Fe(CO3)2 (space group P-3) | r²SCAN+U+rVV10 | largest spin magnetic moment in an atom-centered sphere: 3.91 μB
Sr2CoAsN (space group P4/mmm) | r²SCAN | largest spin magnetic moment in an atom-centered sphere: 1.62 μB
La2FeSnO6 (space group R-3) | r²SCAN+U | largest spin magnetic moment in an atom-centered sphere: 3.48 μB
BaFe2Se3 (space group Pmc2_1) | r²SCAN+rVV10 | largest spin magnetic moment in an atom-centered sphere: 3.18 μB | energy of the most stable non-altermagnetic spin configuration with respect to the most stable altermagnetic one: -110 meV per magnetic atom [expt.: BaFe2Se3 (Pnma): ordered moment 2.75 μB (for Fe, 5 K, neutron powder diffraction)]
GdAuO3 (space group Pbcm) | r²SCAN | largest spin magnetic moment in an atom-centered sphere: 6.87 μB | energy of the most stable non-altermagnetic spin configuration with respect to the most stable altermagnetic one: -1.1 meV per magnetic atom
NiIn2S4 (space group Imma) | r²SCAN | largest spin magnetic moment in an atom-centered sphere: 1.43 μB | energy of the most stable non-altermagnetic spin configuration with respect to the most stable altermagnetic one: -31 meV per magnetic atom
Ac5Nb2O12 (space group C2/m) | r²SCAN | largest spin magnetic moment in an atom-centered sphere: 0.21 μB
Ba2Cu2Cm2Ti2O11 (space group P4/mmm) | r²SCAN+U | largest spin magnetic moment in an atom-centered sphere: 6.66 μB
HfMn4Ge6 (space group Fmm2) | r²SCAN | largest spin magnetic moment in an atom-centered sphere: 2.21 μB | energy of the most stable non-altermagnetic spin configuration with respect to the most stable altermagnetic one: -76 meV per magnetic atom
Sc2CrVO6 (space group R3) | r²SCAN+U | largest spin magnetic moment in an atom-centered sphere: 2.42 μB
Hf2PtAl3 (space group P63/mmc) | r²SCAN | largest spin magnetic moment in an atom-centered sphere: 0.20 μB
MoMn2 (space group Fd-3m) | r²SCAN | largest spin magnetic moment in an atom-centered sphere: 2.92 μB | energy of the most stable non-altermagnetic spin configuration with respect to the most stable altermagnetic one: -24 meV per magnetic atom